Task: estimate the r²SCAN result for LaAgGa2Al in #119.
Answer: calculated energy band gap 0.0 eV

Task: estimate the r2SCAN+rVV10 result for Y4SnS2 in Cmcm.
Answer: average Bader volume of Y 18.7 Å3, average Bader volume of Sn 43.7 Å3 and average Bader volume of S 27.6 Å3

Q: What does r2SCAN+rVV10 give for tetragonal Mo5Si3(100) grown on cubic RuSi(100) (remark: this method failed a lab check: work of separation)?
A: The work of separation is 4.32 J m⁻².

Task: estimate the r2SCAN + SOC result for L12 Pt3Pb (remark: The undoped crystal's own electrons and holes change the coefficient by 10 μV/K or more up to 10²¹ per cm³ at 300 K, up to 10²¹ at 600 K and up to 10²¹ at 900 K, and the second set's often at heavier doping and lower temperature too. Those values hang on the overlap, and on giving electrons and holes the same relaxation time. HSE06 gives these bands no gap).
Answer: S_undoped(300 K) with DOS scattering -63 μV K⁻¹, S_undoped(600 K) with DOS scattering -82 μV K⁻¹ and S_undoped(900 K) with DOS scattering -75 μV K⁻¹

Q: What does r²SCAN give for AuPO4 in #82?
A: The electron effective mass is 3.80 mₑ.

Q: What does r2SCAN+U and HSE06 give for ZnCoFe4O8 in F-43m?
A: The static k value is 15.

Task: estimate the r²SCAN result for AlCrS3 in #62.
Answer: spacing between the uppermost valence band and the next one of like spin 0.08 eV

Q: What does r2SCAN+rVV10 give for ZrS3 in #11 (at T = 600 K)?
A: The median mean free path of heat-carrying phonons is 29 nm, the median group velocity of heat-carrying phonons is 2.9 km s⁻¹ and the median relaxation time τ of the heat carriers is 8.8 ps.

Task: estimate the LDA+U, by the generalised Bloch theorem result for MnInF3 in P213.
Answer: GBT spin-spiral energy gain ΔE vs. the lowest collinear state 1.3 meV per magnetic atom and spin-spiral period from the generalized Bloch theorem 21 Å

Q: What does HSE06 give for Ag2CdSiSe2S2 in C2?
A: The calculated energy band gap is 1.7 eV.

Q: What does r2SCAN+rVV10 give for Ge20Si31Te49 glass (remark: a learned potential made the glass; this method failed its lab check; its conductivities tend to be low)?
A: The κAF at room temperature is 0.141 W m-1 K-1 and the thermal diffusivity at room temperature is 0.115 mm²/s.

Task: estimate the r²SCAN result for Y2CoPdGe4 in #38.
Answer: average QTAIM charge of Y 1.73 e, average QTAIM charge of Co -0.53 e, average QTAIM charge of Pd -1.01 e and average QTAIM charge of Ge -0.48 e

Q: What does r²SCAN give for Zr3NiRhPdAl3 in #174?
A: The distance between the nearest nickel and aluminum atoms is 2.46 Å, the distance between the nearest palladium and aluminum atoms is 2.74 Å and the distance between the nearest zirconium and rhodium atoms is 2.74 Å.

Task: estimate the r²SCAN result for ZrBiSe in #71.
Answer: lowest optical-branch frequency at the BZ center (negative for an imaginary mode) 37.08 1/cm

Task: estimate the MS2 result for α-Ti in #194.
Answer: orientation-averaged shear modulus G 61.0 GPa, orientation-averaged Young's modulus 157 GPa, effective isotropic Poisson ratio 0.285, elastic constant C11 205 GPa, elastic constant C12 83.1 GPa and elastic constant C13 77.2 GPa
In the lab, Ti (P63/mmc) shows a shear modulus of 45.6 GPa (α), a Young's modulus of 103 GPa (in compression), a Poisson's ratio of 0.34 (>99% purity), a C11 of 160 GPa (α (hcp), single crystal, 298 K), a C12 of 92 GPa (hcp alpha, single crystal, ultrasonic) and a C13 of 69 GPa (hcp).

Q: What does r2SCAN+rVV10 give for amorphous Ga64Sn28Hf8 oxide (remark: a learned potential made the glass)?
A: The mass density ρm is 6.137 g cm⁻³, the elastic modulus is 125.112 GPa, the average coordination number of the cations is 5.178, the average distance between bonded atoms is 1.978 Å and the ΔEf is -2.068 eV per atom.

Task: estimate the HISS result for the point defect Al_{Co} in CaCoGa4 in #11 (1 out of 4).
Answer: N(E) within ~0.4 eV of EF 0.285 states/eV per atom

Q: What does r²SCAN give for Ru3Ga2Ge in #65?
A: The EFG tensor eigenvalue Vzz for Ga is 0.92 ×10²¹ V/m², the EFG asymmetry parameter η at the Ga site is 0.35, the modulus of the gallium nuclear quadrupole coupling e²Qq/h is 3.79 MHz, the highest nuclear quadrupole resonance frequency of gallium is 1.93 MHz, the EFG tensor eigenvalue Vzz for Ge is -2.46 ×10²¹ V/m² and the EFG asymmetry parameter η at the Ge site is 0.15.

Q: What does r2SCAN+rVV10 give for Si3Te2S in #164?
A: The formation energy is 0.2 eV per atom.

Task: estimate the r2SCAN shifted to the HSE06 gap result for PbIn2PuO8 in #65.
Answer: refractive index in the long-wavelength limit 2.27, optical permittivity ε_opt 5.16, refractive index at 589 nm 2.45, long-wavelength birefringence 0.270, birefringence at a wavelength of 589 nm 0.419 and direct absorption onset at α = 1 μm⁻¹ 2.24 eV

Task: estimate the r²SCAN result for NaPr2RuO6 in #14.
Answer: formation energy -2.6 eV per atom

Task: estimate the HSE06 result for Cd2Ge2AsP3 in #5 ([100] axis strained uniaxially by +1%).
Answer: lowest optical-branch frequency at the BZ center (negative for an imaginary mode) 62.04 1/cm

Q: What does r²SCAN give for Cr3CP in #63 (spin-polarized, FM) (remark: doubtful: it relaxed to a cell whose proportions differ from the given one's by over 8%)?
A: The atomic volume is 11 Å3/atom.

Task: estimate the r²SCAN result for Mg4ZnS5 in R3m (+1.5% uniaxial strain along [11-20]).
Answer: calculated smallest valence-to-conduction band gap at the same k-point 3.238 eV